First-principles data

1T-TiSe2 [P-3m1, #164], uniaxial [1-100] strain of +1.5% / rev-vdW-DF2 / cell volume per atom 21.6 Å³/atom; vs expt.: unstrained TiSe2 (P-3m1): volume 21.60 Å³/atom (diffraction)